Simulation summary

lead titanium oxide (PbTiO3) (P4mm), +1% biaxial strain parallel to (001) by PET-OMAD-S (machine-learned potential) → volume per atom 12.6 Å³/atom [lab value: unstrained PbTiO3 (P4mm): volume 12.68 Å³/atom (298 K, diffraction)]
nickel technetium oxide (NiTcO3) (R32) by r2SCAN+rVV10 → volume per atom 10.3 Å³/atom